compound; space group; method; remark; result; observed
MnTeO3; Pnma; r2SCAN+U; -; "maximum local magnetic moment 4.26 μB; μ_0M_s 0.00 T"; -
Hf-Zr-Co compound HfZrCo2; No. 225; DFT (PBEsol); the magnetic order is undecided; "maximum local magnetic moment 0.38 μB; μ_0M_s 0.00 T; unsigned degree of spin polarisation at EF 0.0 %; magnetic energy difference ΔE = E_other − EFM (lowest-energy other order) -1 meV per magnetic atom"; -
NiTmO3 perovskite; No. 14; r2SCAN+U; 4f moments left out; "maximum local magnetic moment 1.48 μB; μ_0M_s 0.23 T; magnetic energy difference ΔE = E_other − EFM (lowest-energy other order) 26 meV per magnetic atom"; -
RbCeHgSe3; Cmcm; r2SCAN+rVV10; -; "maximum local magnetic moment 1.02 μB; μ_0M_s 0.00 T; magnetic energy difference ΔE = E_other − EFM (lowest-energy other order) -1 meV per magnetic atom"; -
silver fluoride AgF3; No. 167; r2SCAN meta-GGA; -; "maximum local magnetic moment 0.62 μB; μ_0M_s 0.00 T; magnetic energy difference ΔE = E_other − EFM (lowest-energy other order) -38 meV per magnetic atom"; -
orthorhombic MnCoSi; Pnma; r2SCAN meta-GGA; -; "maximum local magnetic moment 3.36 μB; μ_0M_s 1.28 T; unsigned degree of spin polarisation at EF 1 %; magnetic energy difference ΔE = E_other − EFM (lowest-energy other order) 78 meV per magnetic atom"; ordered moment = 2.2 μB (for Mn, roughly, in the non-collinear state)
NaFeF4; C2; r2SCAN+rVV10; -; "maximum local magnetic moment 4.00 μB; μ_0M_s 0.27 T; magnetic energy difference ΔE = E_other − EFM (lowest-energy other order) -75 meV per magnetic atom"; -
lithium molybdenum technetium oxide Li2MoTcO6; No. 146; r2SCAN+U; -; "maximum local magnetic moment 1.44 μB; μ_0M_s 0.00 T; magnetic energy difference ΔE = E_other − EFM (lowest-energy other order) -75 meV per magnetic atom"; -
MnCoPN3; No. 8; r2SCAN+rVV10; -; "maximum local magnetic moment 3.68 μB; μ_0M_s 0.00 T"; -
Rb2NaMnO4; P21/m; DFT (PBE); -; "maximum local magnetic moment 1.37 μB; μ_0M_s 0.00 T; magnetic energy difference ΔE = E_other − EFM (lowest-energy other order) 0.0 meV per magnetic atom"; -
VMnOF4; No. 9; DFT (PBE); -; "maximum local magnetic moment 3.99 μB; μ_0M_s 0.00 T; magnetic energy difference ΔE = E_other − EFM (lowest-energy other order) -8 meV per magnetic atom"; -
protactinium chloride PaCl4; No. 141; r2SCAN+rVV10; -; "maximum local magnetic moment 0.92 μB; μ_0M_s 0.00 T; magnetic energy difference ΔE = E_other − EFM (lowest-energy other order) -3 meV per magnetic atom"; -
CrTcCl6; R3; r2SCAN+U; -; "maximum local magnetic moment 2.84 μB; μ_0M_s 0.00 T; magnetic energy difference ΔE = E_other − EFM (lowest-energy other order) -14 meV per magnetic atom"; -
cerium silicide Ce2Si3; No. 63; DFT (PBE); -; "maximum local magnetic moment 0.68 μB; μ_0M_s 0.00 T; unsigned degree of spin polarisation at EF 0.0 %; magnetic energy difference ΔE = E_other − EFM (lowest-energy other order) -2 meV per magnetic atom"; -
FeGeO3 clinopyroxene; -; r2SCAN meta-GGA; -; "maximum local magnetic moment 3.47 μB; μ_0M_s 0.00 T; magnetic energy difference ΔE = E_other − EFM (lowest-energy other order) -5 meV per magnetic atom"; -
MnF3; C2/c; r2SCAN+U; -; "maximum local magnetic moment 3.31 μB; magnetic energy difference ΔE = E_other − EFM (lowest-energy other order) 8.8 meV per magnetic atom"; ordered moment = 4 μB (monoclinic, for Mn, 4.2 K)
Sc-Os-Sn-Bi compound Sc4OsSnBi2; No. 123; r2SCAN meta-GGA; the magnetic order is undecided; "maximum local magnetic moment 0.50 μB; μ_0M_s 0.00 T; unsigned degree of spin polarisation at EF 0.0 %; magnetic energy difference ΔE = E_other − EFM (lowest-energy other order) -2 meV per magnetic atom"; -
gadolinium lutetium iron oxide Gd2LuFeO6; No. 36; r2SCAN meta-GGA; -; "maximum local magnetic moment 6.82 μB; μ_0M_s 0.78 T; magnetic energy difference ΔE = E_other − EFM (lowest-energy other order) -18 meV per magnetic atom"; -
VCrAlLiO7; No. 1; r2SCAN+U; the magnetic order is undecided; "maximum local magnetic moment 0.83 μB; μ_0M_s 0.10 T; magnetic energy difference ΔE = E_other − EFM (lowest-energy other order) 0.5 meV per magnetic atom"; -
barium monoferrite (Fe2BaS4); -; DFT (PBE); -; "maximum local magnetic moment 2.47 μB; μ_0M_s 0.00 T; magnetic energy difference ΔE = E_other − EFM (lowest-energy other order) -262 meV per magnetic atom"; -
Tl2MnPdCl6; C2; r2SCAN+U; -; "maximum local magnetic moment 4.39 μB; μ_0M_s 0.00 T; magnetic energy difference ΔE = E_other − EFM (lowest-energy other order) -93 meV per magnetic atom"; -
Ag3HgP2O8; No. 12; r2SCAN meta-GGA; the magnetic order is undecided; "maximum local magnetic moment 0.17 μB; μ_0M_s 0.07 T; unsigned degree of spin polarisation at EF 88 %; magnetic energy difference ΔE = E_other − EFM (lowest-energy other order) 5.9 meV per magnetic atom"; -
TiVH4; P4/mmm; r2SCAN meta-GGA; -; "maximum local magnetic moment 1.34 μB; μ_0M_s 0.49 T; unsigned degree of spin polarisation at EF 4 %; magnetic energy difference ΔE = E_other − EFM (lowest-energy other order) 50 meV per magnetic atom"; -
rubidium copper manganese bromide Rb2CuMnBr6; No. 128; r2SCAN+U+rVV10; -; "maximum local magnetic moment 4.40 μB; μ_0M_s 0.16 T; magnetic energy difference ΔE = E_other − EFM (lowest-energy other order) 3 meV per magnetic atom"; -
lithium manganese titanium iodide LiMnTiI6; No. 149; r2SCAN+U+rVV10; the magnetic order is undecided; "maximum local magnetic moment 4.60 μB; μ_0M_s 0.00 T; magnetic energy difference ΔE = E_other − EFM (lowest-energy other order) 0.0 meV per magnetic atom"; -
Y-Ga compound YGa; No. 63; r2SCAN+rVV10; -; "maximum local magnetic moment 0.10 μB; μ_0M_s 0.06 T; unsigned degree of spin polarisation at EF 42 %; magnetic energy difference ΔE = E_other − EFM (lowest-energy other order) 11 meV per magnetic atom"; -
europium vanadium oxide Eu2VO4; No. 139; DFT (PBE); -; "maximum local magnetic moment 6.42 μB; μ_0M_s 1.56 T; unsigned degree of spin polarisation at EF 70 %"; -
Gd-Zn-Sn compound GdZnSn2; No. 129; r2SCAN meta-GGA; -; "maximum local magnetic moment 7.16 μB; μ_0M_s 0.00 T; unsigned degree of spin polarisation at EF 0.0 %; magnetic energy difference ΔE = E_other − EFM (lowest-energy other order) -10 meV per magnetic atom"; -
manganese fluoride Mn2F5; No. 4; r2SCAN+U+rVV10; -; "maximum local magnetic moment 4.14 μB; μ_0M_s 1.23 T; magnetic energy difference ΔE = E_other − EFM (lowest-energy other order) 2 meV per magnetic atom"; -
cerium rhodium platinum silicide Ce2Rh3PtSi4; No. 72; r2SCAN meta-GGA; -; "maximum local magnetic moment 0.77 μB; μ_0M_s 0.00 T; unsigned degree of spin polarisation at EF 6 %; magnetic energy difference ΔE = E_other − EFM (lowest-energy other order) -10 meV per magnetic atom"; -
chromium osmium nitride Cr2OsN4; No. 227; r2SCAN meta-GGA; -; "maximum local magnetic moment 2.22 μB; μ_0M_s 0.00 T; unsigned degree of spin polarisation at EF 0.0 %; magnetic energy difference ΔE = E_other − EFM (lowest-energy other order) -121 meV per magnetic atom"; -
potassium sodium iron oxide K2NaFeO2; No. 129; r2SCAN meta-GGA; -; "maximum local magnetic moment 2.51 μB; μ_0M_s 0.00 T; magnetic energy difference ΔE = E_other − EFM (lowest-energy other order) -15 meV per magnetic atom"; -